hexagonal MoBeB (P-6m2) was studied in DFT-PBEsol, where its electrical resistivity at 300 K equals 8 micro-ohm cm.

Within PBE+D3(BJ), a two-dimensional crystal of monoclinic WMo3SSe7 (Cm) (1 layer) is found to have a cleaving energy of 0.6 J/m^2.

cubic K4TiS4 (P-43m) was studied in DFT-PBE, where its volume per atom equals 30 A^3/atom.

Within r2SCAN with spin-orbit coupling, by independent particles and with the shift to HSE06's gap, where absorption reaches 1 per μm, tetragonal Sr3SnTe4 (I4/mmm) (gap: HSE06, wavelength: 589, thickness: 500) is found to have a photon energy at which the absorption coefficient reaches 1 μm⁻¹ with spin-orbit coupling of 1.25 eV.

Within DFT-PBEsol, trigonal Hf2NbCN2 (P3m1) is found to have a frequency of the lowest Γ-point optical mode (negative values denote imaginary frequencies) of 105.4 cm⁻¹.

A two-dimensional crystal of monoclinic W2S3Se (Cm) (5 layers) was studied in PBE+D3(BJ), where its cleaving energy equals 0.6 J/m^2.

orthorhombic Zr3Pd4Bi4 (Amm2) was studied in r2SCAN with spin-orbit coupling, where its r2SCAN-calculated Rashba SOC parameter α of the VB edge equals 0.36 eV Å and its ΔE_valley (VBM, r2SCAN) equals 0.000 meV.

Within DFT-PBE, rhombohedral Mg2MnTiO6 (R3) is found to have a magnetic moment of 0.3 μB per atom.

CuRh (P-3m1) (on the lattice of RuRh) was studied in PET-MAD-S 1.6 (machine-learned potential), where its frequency of the lowest Γ-point optical mode (negative values denote imaginary frequencies) equals 81.49 cm⁻¹.

Within DFT-PBEsol, orthorhombic La2Ni2Br (Ama2) is found to have a density of 6.68 g/cm^3 and a density of states at the Fermi level of 0.69 per eV per atom.

tetragonal Tl2FeAlO4 (I-4) was studied in r2SCAN+rVV10, where its density equals 7.38 g/cm^3 and its energy of cohesion equals 4.89 eV/atom.

A two-dimensional crystal of monoclinic Bi2Sb4Te9 (C2/m) (1 layer) was studied in PET-OMat-S+D3(BJ) (machine-learned potential), where its cleaving energy equals 0.4 J/m^2.

tetragonal Hf2ZrTiO8 (I-4) was studied in DFT-PBEsol, where its volume per atom equals 11 A^3/atom.

Within DFT-PBEsol, AlCu2 (I4/mmm) is found to have an electronic DOS in a window of about ±0.2 eV centered on the Fermi energy of 0.235 states/eV per atom, an avg. Fermi velocity v_F of 10.45 10⁵ m/s, a shear modulus (VRH average) of 44.75 GPa, a Hill-averaged Young's modulus of 121.7 GPa and a Voigt-Reuss-Hill Poisson ratio ν_VRH of 0.360.

tetragonal LiGaGeO4 (P4122) was studied in r2SCAN+rVV10, where its maximum eigenvalue of the hole effective-mass tensor equals 4.87 m_0, its energy separation to the next band at the valence band maximum equals 0.18 eV and its minimum CB to CB+1 separation ΔE_min around the CBM equals 1.55 eV.

When K2PtF6 (P-3m1) is measured, the volume is 14.81 Å³/atom (diffraction). trigonal K2PtF6 (potassium hexafluoroplatinate(IV)) (P-3m1) was studied in DFT-r2SCAN, where its volume per atom equals 15 A^3/atom.